formula, symmetry, observed, method, remark, result
potassium copper phosphate (KCuPO4), "Pbca, No. 61", -, r2SCAN+U, -, Néel temperature TN 17 K; TMF 65 K; Curie–Weiss temperature -66 K; energy width of the spin-wave spectrum 33 meV; fastest spin-wave speed 15 km s⁻¹
Fe2CaSrO5, "Pna2_1, No. 33", -, r²SCAN, -, Néel temperature TN 690 K; TMF 1030 K; Curie–Weiss temperature -1010 K; energy width of the spin-wave spectrum 120 meV; fastest spin-wave speed 39 km s⁻¹; minimum spin-wave velocity 33 km s⁻¹
V2F7, "C2/c, No. 15", -, r2SCAN+U, -, Néel temperature TN 20 K; TMF 35 K; Curie–Weiss temperature 10 K; energy width of the spin-wave spectrum 23 meV; fastest spin-wave speed 2.8 km s⁻¹; minimum spin-wave velocity 1.2 km s⁻¹
copper selenate (CuSeO4), "P-1, No. 2", CuSeO4 (Pnma): Néel temperature 34 K (on a powder), r2SCAN+U, -, Néel temperature TN 8.1 K; TMF 17 K; Curie–Weiss temperature -4.9 K
CrNaF4, "P2_1/c, No. 14", -, r2SCAN+U, -, Néel temperature TN 6.5 K; TMF 13 K; Curie–Weiss temperature -11 K; energy width of the spin-wave spectrum 2.3 meV; fastest spin-wave speed 0.90 km s⁻¹; minimum spin-wave velocity 0.10 km s⁻¹
GaCr3, "Pm-3n, No. 223", -, r²SCAN, "The state that began with all its spins parallel has lost its moments, and lies 204 meV per spin above this order in r2SCAN, which is far less than parallel spins do in the model. So its spins don't follow the model, and none of these values can be relied on", Néel temperature TN 968 K; TMF 2120 K; Curie–Weiss temperature -3470 K; energy width of the spin-wave spectrum 523 meV; fastest spin-wave speed 130 km s⁻¹
Gd2Hf2O7, C2/m, -, r²SCAN, -, Néel temperature TN 4.3 K; TMF 9.9 K; Curie–Weiss temperature -9.8 K; energy width of the spin-wave spectrum 0.73 meV; fastest spin-wave speed 0.34 km s⁻¹; minimum spin-wave velocity 0.06 km s⁻¹
MnCr, "Imma, No. 74", -, r²SCAN, -, Néel temperature TN 2030 K; TMF 2830 K; Curie–Weiss temperature -4480 K; energy width of the spin-wave spectrum 621 meV; fastest spin-wave speed 100 km s⁻¹
MoSiP3O11, "R-3c, No. 167", -, r2SCAN+U, -, Néel temperature TN 2.3 K; TMF 3.6 K; Curie–Weiss temperature -3.3 K; energy width of the spin-wave spectrum 0.62 meV; fastest spin-wave speed 0.30 km s⁻¹; minimum spin-wave velocity 0.24 km s⁻¹
orthorhombic bismuth ferrite, -, "BiFeO3 (R3c): Néel temperature 370 °C (G-type); BiFeO3 (R3c): highest magnon energy 72.5 meV (at 5 K, by inelastic neutron scattering, on co-aligned single crystals)", r²SCAN, -, Néel temperature TN 578 K; TMF 794 K; Curie–Weiss temperature -766 K; energy width of the spin-wave spectrum 91 meV; fastest spin-wave speed 31 km s⁻¹
NiBa2F6, "I4/mmm, No. 139", Néel temperature 93 K, r2SCAN+U, -, Néel temperature TN 76 K; TMF 187 K; Curie–Weiss temperature -193 K; energy width of the spin-wave spectrum 48 meV; fastest spin-wave speed 21 km s⁻¹
CoNb, "Cmcm, No. 63", -, r²SCAN, "The state that began with all its spins parallel has lost its moments, and lies 30 meV per spin above this order in r2SCAN, which is far less than parallel spins do in the model. So its spins don't follow the model, and none of these values can be relied on", Néel temperature TN 279 K; TMF 353 K; energy width of the spin-wave spectrum 376 meV; fastest spin-wave speed 130 km s⁻¹; minimum spin-wave velocity 72 km s⁻¹